Computed values

Compound	Symmetry	System	expt.	Theory	Result
tetragonal ordered Mg₀.₄Cd₀.₆Te	I4̄m2, no. 119	-	-	r²SCAN	softest optical mode frequency at q = 0 (negative if unstable) 29.88 1/cm; heat-capacity-weighted average of the mode Grüneisen parameters at 300 K 0.491; Cp at 300 K 48.10 J/(mol K); third-law entropy at 298.15 K 88.70 J/(mol K)
rhombohedral Sc₂C	R3̄m, no. 166	-	-	PET-OMAD-S (machine-learned potential)	softest optical mode frequency at q = 0 (negative if unstable) 205.4 1/cm; mean coefficient of linear thermal expansion at T = 300 K 9.266 ×10⁻⁶ K⁻¹; heat-capacity-weighted average of the mode Grüneisen parameters at 300 K 0.911; Cp at 300 K 63.09 J/(mol K); third-law entropy at 298.15 K 63.90 J/(mol K)
trigonal AlCo₂Si₂	P3̄m1, no. 164	-	-	GGA-PBEsol	softest optical mode frequency at q = 0 (negative if unstable) 215.2 1/cm; mean coefficient of linear thermal expansion at T = 300 K 9.109 ×10⁻⁶ K⁻¹; linear thermal expansivity normal to the c-axis at 300 K 11.84 ×10⁻⁶ K⁻¹; αc at 300 K 3.651 ×10⁻⁶ K⁻¹; heat-capacity-weighted average of the mode Grüneisen parameters at 300 K 1.770; Cp at 300 K 108.80 J/(mol K)
monoclinic GaAuS₂	Cc, no. 9	-	-	GGA-PBEsol	softest optical mode frequency at q = 0 (negative if unstable) 57.82 1/cm; average high-frequency dielectric constant 8.380; mean coefficient of linear thermal expansion at T = 300 K 9.465 ×10⁻⁶ K⁻¹; heat-capacity-weighted average of the mode Grüneisen parameters at 300 K 0.445; Cp at 300 K 90.92 J/(mol K); third-law entropy at 298.15 K 138.04 J/(mol K)
tetragonal ZrO₂	P4₂/nmc, no. 137	at 20 GPa	ZrO2 (tetragonal (Y-TZP), P42/nmc) at ambient pressure: linear thermal expansion coefficient = 10 10⁻⁶/K (ceramic, yttria-stabilised); ZrO2 (tetragonal, P42/nmc) at ambient pressure: linear thermal expansion coefficient = 10 10⁻⁶/K (ceramic, yttria-stabilised (Y-TZP)), linear thermal expansion coefficient = 11.4 10⁻⁶/K (along c, yttria-stabilised), heat capacity = 51.6 J/(mol K) (ceramic, 298 K)	r²SCAN	softest optical mode frequency at q = 0 (negative if unstable) 168.6 1/cm; mean coefficient of linear thermal expansion at T = 300 K 5.730 ×10⁻⁶ K⁻¹; linear thermal expansivity normal to the c-axis at 300 K 5.453 ×10⁻⁶ K⁻¹; αc at 300 K 6.284 ×10⁻⁶ K⁻¹; heat-capacity-weighted average of the mode Grüneisen parameters at 300 K 1.718; Cp at 300 K 53.85 J/(mol K)
cubic SrBa₂SeO₆	Fm3̄m, no. 225	-	-	PET-OMAD-S (machine-learned potential)	softest optical mode frequency at q = 0 (negative if unstable) 53.66 1/cm; mean coefficient of linear thermal expansion at T = 300 K 11.85 ×10⁻⁶ K⁻¹; heat-capacity-weighted average of the mode Grüneisen parameters at 300 K 1.729; Cp at 300 K 205.6 J/(mol K); third-law entropy at 298.15 K 246.8 J/(mol K)
tetragonal Be₂CaN₂	I4/mcm, no. 140	-	-	r²SCAN	softest optical mode frequency at q = 0 (negative if unstable) 149.2 1/cm; mean coefficient of linear thermal expansion at T = 300 K 10.01 ×10⁻⁶ K⁻¹; linear thermal expansivity normal to the c-axis at 300 K 2.081 ×10⁻⁶ K⁻¹; αc at 300 K 25.86 ×10⁻⁶ K⁻¹; heat-capacity-weighted average of the mode Grüneisen parameters at 300 K 1.240; Cp at 300 K 77.10 J/(mol K)
hexagonal AlTi	P6₃/mmc, no. 194	-	AlTi (L1_0, P4/mmm): linear thermal expansion coefficient = 11 10⁻⁶/K; AlTi (P4/mmm): heat capacity = 49.24 J/(mol K) (298 K); AlTi (γ, P4/mmm): linear thermal expansion coefficient = 11 10⁻⁶/K (polycrystal, 300 K)	r²SCAN	softest optical mode frequency at q = 0 (negative if unstable) 138.4 1/cm; mean coefficient of linear thermal expansion at T = 300 K 8.953 ×10⁻⁶ K⁻¹; linear thermal expansivity normal to the c-axis at 300 K 11.69 ×10⁻⁶ K⁻¹; αc at 300 K 3.473 ×10⁻⁶ K⁻¹; heat-capacity-weighted average of the mode Grüneisen parameters at 300 K 1.289; Cp at 300 K 47.10 J/(mol K)
HfS2	Fd-3m	-	-	GGA-PBEsol	softest optical mode frequency at q = 0 (negative if unstable) 50.90 1/cm; mean coefficient of linear thermal expansion at T = 300 K 9.505 ×10⁻⁶ K⁻¹; heat-capacity-weighted average of the mode Grüneisen parameters at 300 K 0.770; Cp at 300 K 68.31 J/(mol K); third-law entropy at 298.15 K 90.09 J/(mol K)
tetragonal ordered NiGa₀.₅Al₀.₅	P4/mmm, no. 123	-	-	GGA-PBEsol	softest optical mode frequency at q = 0 (negative if unstable) 156.7 1/cm; mean coefficient of linear thermal expansion at T = 300 K 13.54 ×10⁻⁶ K⁻¹; heat-capacity-weighted average of the mode Grüneisen parameters at 300 K 2.177; Cp at 300 K 47.68 J/(mol K); third-law entropy at 298.15 K 59.64 J/(mol K)
orthorhombic PbHfGe₂O₈	Cmmm, no. 65	-	-	GGA-PBEsol	softest optical mode frequency at q = 0 (negative if unstable) 62.14 1/cm; mean coefficient of linear thermal expansion at T = 300 K 4.765 ×10⁻⁶ K⁻¹; heat-capacity-weighted average of the mode Grüneisen parameters at 300 K 1.030; Cp at 300 K 229.4 J/(mol K); third-law entropy at 298.15 K 227.2 J/(mol K)
orthorhombic Ir₃Ru	Pmmm, no. 47	-	-	PET-OMAD-S (machine-learned potential)	softest optical mode frequency at q = 0 (negative if unstable) 135.2 1/cm; mean coefficient of linear thermal expansion at T = 300 K 6.449 ×10⁻⁶ K⁻¹; heat-capacity-weighted average of the mode Grüneisen parameters at 300 K 2.532; Cp at 300 K 96.36 J/(mol K); third-law entropy at 298.15 K 131.48 J/(mol K)
Ru	-	-	linear thermal expansion coefficient = 6.4 10⁻⁶/K (polycrystal, 298 K, CRC Handbook value), linear thermal expansion coefficient = 6.7 10⁻⁶/K (hcp, in the basal plane, 300 K), linear thermal expansion coefficient = 8.63 10⁻⁶/K (hexagonal, along c, 298 K), heat capacity = 24.2 J/(mol K) (298 K)	GGA-PBEsol	softest optical mode frequency at q = 0 (negative if unstable) 196.2 1/cm; mean coefficient of linear thermal expansion at T = 300 K 5.826 ×10⁻⁶ K⁻¹; linear thermal expansivity normal to the c-axis at 300 K 5.247 ×10⁻⁶ K⁻¹; αc at 300 K 6.983 ×10⁻⁶ K⁻¹; heat-capacity-weighted average of the mode Grüneisen parameters at 300 K 2.089; Cp at 300 K 23.78 J/(mol K)
hexagonal Al₂RuTi	P6̄m2, no. 187	-	-	PET-OMAD-S (machine-learned potential)	softest optical mode frequency at q = 0 (negative if unstable) 129.7 1/cm; mean coefficient of linear thermal expansion at T = 300 K 11.62 ×10⁻⁶ K⁻¹; linear thermal expansivity normal to the c-axis at 300 K 5.328 ×10⁻⁶ K⁻¹; αc at 300 K 24.21 ×10⁻⁶ K⁻¹; heat-capacity-weighted average of the mode Grüneisen parameters at 300 K 1.786; Cp at 300 K 91.88 J/(mol K)
rhombohedral Sr₂SbI	R3̄m, no. 166	-	-	PET-OMAD-S (machine-learned potential)	softest optical mode frequency at q = 0 (negative if unstable) 51.33 1/cm; mean coefficient of linear thermal expansion at T = 300 K 34.10 ×10⁻⁶ K⁻¹; linear thermal expansivity normal to the c-axis at 300 K 26.62 ×10⁻⁶ K⁻¹; αc at 300 K 49.05 ×10⁻⁶ K⁻¹; heat-capacity-weighted average of the mode Grüneisen parameters at 300 K 1.991; Cp at 300 K 104.12 J/(mol K)
AuPO4	C2/c	-	-	r²SCAN	softest optical mode frequency at q = 0 (negative if unstable) 97.01 1/cm; heat-capacity-weighted average of the mode Grüneisen parameters at 300 K 0.231; Cp at 300 K 97.80 J/(mol K); third-law entropy at 298.15 K 105.72 J/(mol K)
orthorhombic MgCaSi	Pnma, no. 62	-	-	r²SCAN	softest optical mode frequency at q = 0 (negative if unstable) 125.5 1/cm; mean coefficient of linear thermal expansion at T = 300 K 14.18 ×10⁻⁶ K⁻¹; heat-capacity-weighted average of the mode Grüneisen parameters at 300 K 1.367; Cp at 300 K 69.81 J/(mol K); third-law entropy at 298.15 K 82.38 J/(mol K)
delta′-NbN	P6₃/mmc, no. 194	at 5 GPa	NbN (cubic, Fm-3m) at ambient pressure: heat capacity = 45 J/(mol K); NbN (fcc, Fm-3m) at ambient pressure: linear thermal expansion coefficient = 10.1 10⁻⁶/K	PET-OMAD-S (machine-learned potential)	softest optical mode frequency at q = 0 (negative if unstable) 191.9 1/cm; mean coefficient of linear thermal expansion at T = 300 K 5.560 ×10⁻⁶ K⁻¹; linear thermal expansivity normal to the c-axis at 300 K 7.983 ×10⁻⁶ K⁻¹; αc at 300 K 0.714 ×10⁻⁶ K⁻¹; heat-capacity-weighted average of the mode Grüneisen parameters at 300 K 1.774; Cp at 300 K 37.08 J/(mol K)
monoclinic AgAuSe₄	P2/c, no. 13	-	-	r²SCAN	softest optical mode frequency at q = 0 (negative if unstable) 45.45 1/cm; mean coefficient of linear thermal expansion at T = 300 K 16.16 ×10⁻⁶ K⁻¹; heat-capacity-weighted average of the mode Grüneisen parameters at 300 K 1.020; Cp at 300 K 146.04 J/(mol K); third-law entropy at 298.15 K 249.78 J/(mol K)
orthorhombic VTaC₂	Pmmn, no. 59	-	-	r²SCAN	softest optical mode frequency at q = 0 (negative if unstable) 110.3 1/cm; mean coefficient of linear thermal expansion at T = 300 K 6.845 ×10⁻⁶ K⁻¹; heat-capacity-weighted average of the mode Grüneisen parameters at 300 K 2.147; Cp at 300 K 74.64 J/(mol K); third-law entropy at 298.15 K 75.32 J/(mol K)
hexagonal Li₃P	P6₃/mmc, no. 194	-	-	PET-OMAD-S (machine-learned potential)	softest optical mode frequency at q = 0 (negative if unstable) 125.4 1/cm; mean coefficient of linear thermal expansion at T = 300 K 21.66 ×10⁻⁶ K⁻¹; linear thermal expansivity normal to the c-axis at 300 K 25.76 ×10⁻⁶ K⁻¹; αc at 300 K 13.45 ×10⁻⁶ K⁻¹; heat-capacity-weighted average of the mode Grüneisen parameters at 300 K 1.084; Cp at 300 K 84.16 J/(mol K)
anti-CdI2-type Ti₂O	-	-	-	r²SCAN	softest optical mode frequency at q = 0 (negative if unstable) 171.7 1/cm; mean coefficient of linear thermal expansion at T = 300 K 7.399 ×10⁻⁶ K⁻¹; linear thermal expansivity normal to the c-axis at 300 K 7.075 ×10⁻⁶ K⁻¹; αc at 300 K 8.048 ×10⁻⁶ K⁻¹; heat-capacity-weighted average of the mode Grüneisen parameters at 300 K 1.542; Cp at 300 K 63.06 J/(mol K)
Bi2Pt	Fm-3m	-	Bi2Pt (α): linear thermal expansion coefficient = 11 10⁻⁶/K (293 K)	GGA-PBEsol	softest optical mode frequency at q = 0 (negative if unstable) 101.7 1/cm; mean coefficient of linear thermal expansion at T = 300 K 11.76 ×10⁻⁶ K⁻¹; heat-capacity-weighted average of the mode Grüneisen parameters at 300 K 2.153; Cp at 300 K 76.20 J/(mol K); third-law entropy at 298.15 K 147.27 J/(mol K)
orthorhombic Ta₂AlScO₈	Cmmm, no. 65	-	-	GGA-PBEsol	softest optical mode frequency at q = 0 (negative if unstable) 32.88 1/cm; average high-frequency dielectric constant 5.051; mean coefficient of linear thermal expansion at T = 300 K 4.729 ×10⁻⁶ K⁻¹; heat-capacity-weighted average of the mode Grüneisen parameters at 300 K 1.045; Cp at 300 K 221.8 J/(mol K); third-law entropy at 298.15 K 203.5 J/(mol K)
tetragonal ordered In₀.₄Ga₀.₂Al₀.₄As	I4̄m2, no. 119	-	-	r²SCAN	softest optical mode frequency at q = 0 (negative if unstable) 49.49 1/cm; mean coefficient of linear thermal expansion at T = 300 K 4.657 ×10⁻⁶ K⁻¹; heat-capacity-weighted average of the mode Grüneisen parameters at 300 K 0.618; Cp at 300 K 46.04 J/(mol K); third-law entropy at 298.15 K 66.18 J/(mol K)
CaAl2C2	P-3m1	-	-	PET-OMAD-S (machine-learned potential)	softest optical mode frequency at q = 0 (negative if unstable) 198.0 1/cm; mean coefficient of linear thermal expansion at T = 300 K 7.873 ×10⁻⁶ K⁻¹; linear thermal expansivity normal to the c-axis at 300 K 5.330 ×10⁻⁶ K⁻¹; αc at 300 K 12.96 ×10⁻⁶ K⁻¹; heat-capacity-weighted average of the mode Grüneisen parameters at 300 K 1.233; Cp at 300 K 92.50 J/(mol K)
A15 PdTi₃	-	-	-	GGA-PBEsol	softest optical mode frequency at q = 0 (negative if unstable) 137.2 1/cm; mean coefficient of linear thermal expansion at T = 300 K 9.584 ×10⁻⁶ K⁻¹; heat-capacity-weighted average of the mode Grüneisen parameters at 300 K 1.677; Cp at 300 K 98.40 J/(mol K); third-law entropy at 298.15 K 127.32 J/(mol K)
SrIn2P2	R-3m	-	-	r²SCAN	softest optical mode frequency at q = 0 (negative if unstable) 63.24 1/cm; mean coefficient of linear thermal expansion at T = 300 K 10.12 ×10⁻⁶ K⁻¹; linear thermal expansivity normal to the c-axis at 300 K 9.628 ×10⁻⁶ K⁻¹; αc at 300 K 11.11 ×10⁻⁶ K⁻¹; heat-capacity-weighted average of the mode Grüneisen parameters at 300 K 1.178; Cp at 300 K 117.85 J/(mol K)
tetragonal InAuAg₂	P4/mmm, no. 123	-	-	GGA-PBEsol	softest optical mode frequency at q = 0 (negative if unstable) 75.10 1/cm; mean coefficient of linear thermal expansion at T = 300 K 19.62 ×10⁻⁶ K⁻¹; heat-capacity-weighted average of the mode Grüneisen parameters at 300 K 2.913; Cp at 300 K 103.72 J/(mol K); third-law entropy at 298.15 K 186.76 J/(mol K)
cubic AuSr₂P	Fm3̄m, no. 225	-	-	LDA	softest optical mode frequency at q = 0 (negative if unstable) 76.37 1/cm; mean coefficient of linear thermal expansion at T = 300 K 15.33 ×10⁻⁶ K⁻¹; heat-capacity-weighted average of the mode Grüneisen parameters at 300 K 1.598; Cp at 300 K 99.00 J/(mol K); third-law entropy at 298.15 K 175.28 J/(mol K); birefringence n∥ − n⊥ relative to the optic axis 0.000
InAlPAs	P-4m2	-	-	GGA-PBEsol	softest optical mode frequency at q = 0 (negative if unstable) 53.50 1/cm; mean coefficient of linear thermal expansion at T = 300 K 4.144 ×10⁻⁶ K⁻¹; heat-capacity-weighted average of the mode Grüneisen parameters at 300 K 0.561; Cp at 300 K 89.68 J/(mol K); third-law entropy at 298.15 K 120.24 J/(mol K)
MgSc3N	Pm-3m	-	-	r²SCAN	softest optical mode frequency at q = 0 (negative if unstable) 192.0 1/cm; mean coefficient of linear thermal expansion at T = 300 K 8.199 ×10⁻⁶ K⁻¹; heat-capacity-weighted average of the mode Grüneisen parameters at 300 K 1.182; Cp at 300 K 112.85 J/(mol K); third-law entropy at 298.15 K 121.35 J/(mol K)